1. Sr2YTaO6 (strontium yttrium tantalate) (space group P21/c), (010) slab, 8.8 Å slab: LDA computed min. direct gap 3.427 eV [measured: bulk Sr2YTaO6 (P21/c): band gap = 4.7 eV (powder, diffuse reflectance)]
2. BaPt (space group P63/mmc): MACE-MPA-0 (machine-learned potential) formation energy from the elements -0.7 eV/atom
3. Pd4GaAl4 (space group R-3m): r2SCAN formation energy from the elements -0.8 eV/atom
4. Br2O4Pb3Po (space group Amm2): r2SCAN DOS effective mass md* of the conduction band 0.42 mₑ, electron effective density of states (Nc) at room temperature 6.9e+18 per cm³, energy separation to the next conduction band 0.77 eV, hole mass 1.3 mₑ, hole DOS effective mass 3.0 mₑ, hole effective density of states (Nv) at room temperature 1.3e+20 per cm³
5. IrO7Y3 (space group Cmcm): r2SCAN shifted to the HSE06 gap na(589 nm) 2.58, index of refraction along b at a wavelength of 589 nm 2.31, n (E ∥ c, λ = 589 nm) 2.32
6. film of Ag2BaS2(0001) on AgCl(111): r2SCAN+rVV10 work of separation 0.93 J m⁻², minimum distance across the interface d_min 2.41 Å, interfacial dipole -0.96 eV
7. La3Mg2Pd4 (space group C2/m): r2SCAN spectral reflectance R(λ) at 450 nm 43 %, spectral reflectance R(λ) at 550 nm 47 %, spectral reflectance R(λ) at 633 nm 53 %, spectral reflectance R(λ) at 650 nm 55 %
8. Fe3ORh (space group Pm-3m): r2SCAN N(EF) 0.82 per eV per atom
9. (01-12)-oriented PdRh2Sc4 surface (space group R-3m), terminated by half a layer of Pd, with 2 Sc beneath: r2SCAN outward shift δz of outer Pd atoms with respect to mid-slab -0.34 Å
10. perovskite barium metastannate: PBEsol (remark: doubtful) orientationally averaged electronic relative permittivity εr,∞ 4.960, static refractive index n(0) averaged over directions 2.227 [measured: electronic permittivity = 3.39 (cubic perovskite, single crystal), refractive index = 2.2 (cubic perovskite, single crystal, at 400 nm)]
11. Mn3Ni2Pt3 (space group Immm): r2SCAN + spin-orbit coupling orbital moment μL of Ni for spins parallel to the c axis 0.018 μ_B
12. Ta4CoP (space group P4/mcc), (101) surface, 3.8 Å film: PBEsol+DMFT largest paramagnetic-state d-shell local moment at long times 0.222 μ_B, largest instantaneous d-electron local moment 1.469 μ_B, quasiparticle mass renormalization 1.096
13. BaLa2Se4 (space group Cmcm), at a temperature of 300 K: r2SCAN+rVV10 lattice thermal conductivity κL of an individual 100 nm crystallite along the a axis 1.4 W/m·K, κL along b in a single 100 nm grain 1.0 W/m·K, lattice thermal conductivity along the c axis within a single 100 nm grain 0.85 W/m·K
14. NiTa (space group P4/mmm): optB88-vdW (remark: without LO-TO splitting) highest Γ-point phonon frequency 214 cm^-1
15. F6GaInMn (space group P312): PBEsol lowest ω_opt(Γ) (< 0 if imaginary) 55.22 cm^-1
16. Au4BaSi (space group Cmcm): r2SCAN abs. cross section per particle volume (small sphere in water, 400–700 nm) 25 μm²/μm³, abs. cross section per particle volume (small sphere in water, 700–1350 nm) 4.6 μm²/μm³